## CoTe (P63/mmc)
GGA-PBEsol results
volume: 16.7 Å³ per atom

## orthorhombic Ba3Hf2O9Sn (Immm, No. 71)
r2SCAN meta-GGA results
volume: 14.4 Å³ per atom

## tetragonal Bi2BrErO4 (P4/mmm, No. 123)
r2SCAN+rVV10 results
volume: 16.9 Å³ per atom
measured: volume = 17.02 Å³/atom (diffraction)

## inverse perovskite BaF3Li
PET-OMat-S (machine-learned potential) results
volume: 13.3 Å³ per atom

## monoclinic AgAlO5W (Cc, No. 9)
r2SCAN meta-GGA results
volume: 12.9 Å³ per atom

## Na2BiRuO6 (R-3)
r2SCAN meta-GGA results
volume: 13.2 Å³ per atom

## rock-salt PbTe (Fm-3m, No. 225)
GGA-PBEsol results
volume: 33.4 Å³ per atom
measured: volume = 29.18 Å³/atom (diffraction)

## 2H-Si0.5Ge0.5, biaxial ε_∥ = -0.8%, (0001) plane
GFN1-xTB (tight binding) results
volume: 22.9 Å³ per atom

## hexagonal Be3Mn2Os (P63/mmc, No. 194)
r2SCAN meta-GGA results
volume: 11.2 Å³ per atom

## hexagonal InPt2Zr (P63/mmc, No. 194)
r2SCAN meta-GGA results
volume: 18.7 Å³ per atom

## CrTiO3 (Cc)
r2SCAN+U results
volume: 10.3 Å³ per atom

## zinc-blende BP (F-43m), +1.5% biaxial strain in the (110) plane
GGA-PBE results
volume: 12.1 Å³ per atom
measured: unstrained BP (F-43m): volume = 11.77 Å³/atom (diffraction)

## CsCl-type InRh (Pm-3m, No. 221)
GGA-PBEsol results
volume: 16.2 Å³ per atom
measured: volume = 16.32 Å³/atom (diffraction)

## tetragonal Cl2F2HgK2 (I4/mmm, No. 139)
rev-vdW-DF2 results
volume: 23.5 Å³ per atom

## Pb2MgWO6 (Fm-3m)
r2SCAN meta-GGA results
volume: 12.7 Å³ per atom
measured: Pb2MgWO6 (Pnma): volume = 12.88 Å³/atom (diffraction)

## half-Heusler NiSiTi, uniaxially strained by +2.4% along [001]
GGA-PBEsol results
volume: 14.1 Å³ per atom
measured: unstrained NiSiTi (Pnma): volume = 13.19 Å³/atom (diffraction)

## monoclinic Al3B10Mo2 (C2/m, No. 12)
r2SCAN meta-GGA results
volume: 8.5 Å³ per atom

## rock-salt SrS (Fm-3m), at 1 GPa
GGA-PBEsol results
volume: 26.2 Å³ per atom
measured: SrS (Fm-3m) at ambient pressure: volume = 27.26 Å³/atom (diffraction)

## antifluorite Na2Se (Fm-3m, No. 225)
r2SCAN meta-GGA results
volume: 26.0 Å³ per atom
measured: volume = 26.31 Å³/atom (diffraction)

## rock-salt SeSr
PET-MAD-S 1.6 (machine-learned potential) results
volume: 30.8 Å³ per atom
measured: volume = 30.23 Å³/atom (diffraction)

## rhombohedral LiSbTe2 (R-3m, No. 166)
PET-OMAD-S (machine-learned potential) results
volume: 27.3 Å³ per atom

## LuOF (P21/c)
r2SCAN+rVV10 results
volume: 13.2 Å³ per atom

## cubic CeF6K3 (Fm-3m, No. 225)
r2SCAN+U results
volume: 21.6 Å³ per atom

## monoclinic Mo2NaO8Sb (C2, No. 5)
r2SCAN meta-GGA results
volume: 13.7 Å³ per atom

## cubic HLi3Ni (Pm-3m, No. 221)
r2SCAN meta-GGA results
volume: 11.2 Å³ per atom

## hexagonal Al2InPt2 (P63/mmc, No. 194)
r2SCAN meta-GGA results
volume: 18.4 Å³ per atom

## InP, biaxial ε_∥ = -1%, (111) plane
Vashishta (force field) results
volume: 25.0 Å³ per atom
measured: unstrained InP (F-43m): volume = 25.03 Å³/atom (diffraction)

## graphite (C) (P63/mmc, No. 194), 2 GPa
rev-vdW-DF2 results
volume: 8.3 Å³ per atom
measured: C (P63/mmc) at ambient pressure: volume = 8.82 Å³/atom (diffraction)

## NbO (Pm-3m), at 1.5 GPa
DFT-LDA results
volume: 11.8 Å³ per atom
measured: NbO (Pm-3m) at ambient pressure: volume = 12.44 Å³/atom (diffraction)

## hexagonal diamond Si, uniaxially strained by +1% along [11-20]
MS2 results
volume: 20.2 Å³ per atom
measured: unstrained Si (Fd-3m): volume = 20.02 Å³/atom (298 K, diffraction)

## white tin (Sn), 4.5 GPa
PBE+D3(BJ) results
volume: 25.8 Å³ per atom
measured: Sn (I41/amd) at ambient pressure: volume = 27.05 Å³/atom (diffraction)

## rhombohedral KLaS2 (R-3m, No. 166)
PBEsol+D3(BJ) results
volume: 27.2 Å³ per atom
measured: volume = 28.79 Å³/atom (300 K, diffraction)